What is the first ionization potential of copper? It is 7.73 eV.

In the gas phase, zinc has a first ionization potential of 9.39 eV as a free atom.

Gallium's first ionization potential is 6.00 eV.

The measured first ionization potential of germanium is 7.90 eV.

The first ionization potential of the arsenic atom is 9.79 eV.

The first ionization potential of selenium is 9.75 eV.

The first ionization potential of bromine is 11.81 eV.

The element krypton has a first ionization potential of 14.00 eV.

The first ionization potential of rubidium is 4.18 eV.

For strontium, the first ionization potential is 5.69 eV.